DFT results

1. InPS2Se2 (space group C2): r²SCAN-L hole effective mass (harmonic mean over directions) 0.744 m_e
2. Zn2Hg3S5 (space group Cm): r²SCAN hole effective mass (harmonic mean over directions) 0.226 m_e
3. ZnMgPb2S4 (space group Pm): WC hole effective mass (harmonic mean over directions) 0.883 m_e
4. MoSe2 (space group P-6m2): rev-vdW-DF2 hole effective mass (harmonic mean over directions) 1.127 m_e [measured: MoSe2 (P63/mmc): hole mass 0.6 m_e (monolayer, 80 K, micro-ARPES)]